| compound | space group | measured | theory | remark | result |
|---|---|---|---|---|---|
| stannite-type CFTSe | - | - | Boltzmann equation in r2SCAN | - | wave-like tunneling fraction of the lattice thermal conductivity at 300 K from the Boltzmann transport equation with r2SCAN 1.76 %; mean fractional phonon linewidth ⟨Γ/ω⟩ at T = 300 K from r²SCAN 2.2 % |
| molybdenum ditelluride | P63/mmc, no. 194 | thermal conductivity 2.5 W/(m K) (single crystal, along c, 300 K, TDTR) | Boltzmann equation in r2SCAN+rVV10 | relaxed again to a volume 12% larger than its try's | wave-like tunneling fraction of the lattice thermal conductivity at 300 K from the Boltzmann transport equation with r2SCAN 0.13 %; ratio of maximum to minimum directional lattice thermal conductivity at 300 K from the Boltzmann transport equation with the r2SCAN functional 10.80; minimum over directions of the lattice thermal conductivity κ_l at 300 K from r2SCAN Boltzmann transport 2.42 W/(m K); mean relative phonon linewidth at 300 K (BTE, r2SCAN) 0.39 %; κ_l,avg (300 K, phonon BTE, r2SCAN) 18.25 W/(m K) |
| Cu2SSe2Si | Cmc21, no. 36 | - | Boltzmann equation in r2SCAN | - | wave-like tunneling fraction of the lattice thermal conductivity at 300 K from the Boltzmann transport equation with r2SCAN 3.00 %; ratio of maximum to minimum directional lattice thermal conductivity at 300 K from the Boltzmann transport equation with the r2SCAN functional 1.18; minimum over directions of the lattice thermal conductivity κ_l at 300 K from r2SCAN Boltzmann transport 3.95 W/(m K); mean fractional phonon linewidth ⟨Γ/ω⟩ at T = 300 K from r²SCAN 3.3 %; κ_l,avg (300 K, phonon BTE, r2SCAN) 4.19 W/(m K) |
| In2N2Sr | R-3m, no. 166 | - | Boltzmann equation in r2SCAN | - | wave-like tunneling fraction of the lattice thermal conductivity at 300 K from the Boltzmann transport equation with r2SCAN 1.02 %; ratio of maximum to minimum directional lattice thermal conductivity at 300 K from the Boltzmann transport equation with the r2SCAN functional 1.31; minimum over directions of the lattice thermal conductivity κ_l at 300 K from r2SCAN Boltzmann transport 12.77 W/(m K); mean relative phonon linewidth at 300 K (BTE, r2SCAN) 1.75 %; κ_l,avg (300 K, phonon BTE, r2SCAN) 15.41 W/(m K) |
| CuGaGe2P4 | I-42m, no. 121 | - | Boltzmann equation in r2SCAN+rVV10 | - | wave-like tunneling fraction of the lattice thermal conductivity at 300 K from the Boltzmann transport equation with r2SCAN 0.32 %; ratio of maximum to minimum directional lattice thermal conductivity at 300 K from the Boltzmann transport equation with the r2SCAN functional 1.12; minimum over directions of the lattice thermal conductivity κ_l at 300 K from r2SCAN Boltzmann transport 53.41 W/(m K); mean relative phonon linewidth at 300 K (BTE, r2SCAN) 0.53 %; isotropically averaged lattice contribution to the thermal conductivity at 300 K (vdW-corrected r2SCAN) 57.5 W/(m K) |
| BeO3Sr2 | Cmce, no. 64 | - | Boltzmann equation in r2SCAN | - | wave-like tunneling fraction of the lattice thermal conductivity at 300 K from the Boltzmann transport equation with r2SCAN 11.95 %; ratio of maximum to minimum directional lattice thermal conductivity at 300 K from the Boltzmann transport equation with the r2SCAN functional 1.44; minimum over directions of the lattice thermal conductivity κ_l at 300 K from r2SCAN Boltzmann transport 2.88 W/(m K); mean relative phonon linewidth at 300 K (BTE, r2SCAN) 2.72 %; r2SCAN direction-averaged lattice thermal conductivity κ_L at 300 K 3.5 W/(m K) |
| BCa3O3P | P63/mmc, no. 194 | - | Boltzmann equation in r2SCAN | - | wave-like tunneling fraction of the lattice thermal conductivity at 300 K from the Boltzmann transport equation with r2SCAN 9.88 %; lattice thermal conductivity anisotropy κ_max/κ_min at 300 K (r2SCAN) 1.14; smallest principal value of the lattice thermal conductivity tensor at 300 K calculated with the r²SCAN functional 3.19 W/(m K); mean fractional phonon linewidth ⟨Γ/ω⟩ at T = 300 K from r²SCAN 2.5 %; κ_l,avg (300 K, phonon BTE, r2SCAN) 3.34 W/(m K) |